- Pt3Mo (P4/mmm, 4 atoms per cell): unit-cell volume (measured) 59.77 Å³, or 14.94 Å³ per atom
- Cs2TeI6 (Fm-3m, 36 atoms per cell, 300 K, time-of-flight neutron powder diffraction): unit-cell volume (measured) 1605 Å³, or 44.59 Å³ per atom
- H4C5SN2O2 (Pbca, Z = 8, 295 K, diffraction): unit-cell volume (measured) 1316 Å³, or 11.75 Å³ per atom
- Ba2ErTaO6 (Fm-3m, Z = 4, experimental value quoted from Doi and Hinatsu): unit-cell volume (measured) 597.8 Å³, or 14.94 Å³ per atom
- Hf6FeSn2 (P-62m, 9 atoms per cell, polycrystal, powder X-ray diffraction): unit-cell volume (measured) 185.2 Å³, or 20.58 Å³ per atom
- VGe2 (C40 (CrSi2 type), P6222, 9 atoms per cell, metastable, synthesized at high pressure, X-ray powder diffraction): unit-cell volume (measured) 132.7 Å³, or 14.74 Å³ per atom
- Rb2HgO2 (I4/mmm, Z = 2, powder, diffraction): unit-cell volume (measured) 242 Å³, or 24.20 Å³ per atom
- TiMn2O4 (P4322, 28 atoms per cell, diffraction): unit-cell volume (measured) 326 Å³, or 11.64 Å³ per atom
- CuSb6S2O16 (P-1, Z = 1, 293 K, diffraction): unit-cell volume (measured) 364.4 Å³, or 14.58 Å³ per atom
- KBe2BO3F2 (R-3c layered structure, R-3c, hexagonal axes, Z = 6, 300 K, synchrotron powder XRD): unit-cell volume (measured) 630.4 Å³, or 11.67 Å³ per atom
- C5H5N (Fdd2, 176 atoms per cell, 120 K, diffraction): unit-cell volume (measured) 1649 Å³, or 9.37 Å³ per atom
- C7H11ClCuN2O (P-1, 46 atoms per cell, 293 K, diffraction): unit-cell volume (measured) 459.1 Å³, or 9.98 Å³ per atom
- Tl (α, hcp, P63/mmc, 2 atoms per cell): unit-cell volume (measured) 57.14 Å³, or 28.57 Å³ per atom
- CdCl2 (C19, R-3m, hexagonal axes, Z = 3): unit-cell volume (measured) 225.8 Å³, or 25.09 Å³ per atom
- H2C2N (P21/c, Z = 8, 305 K, diffraction): unit-cell volume (measured) 423.6 Å³, or 10.59 Å³ per atom
- GdPt2 (Fd-3m, 24 atoms per cell, diffraction): unit-cell volume (measured) 444.9 Å³, or 18.54 Å³ per atom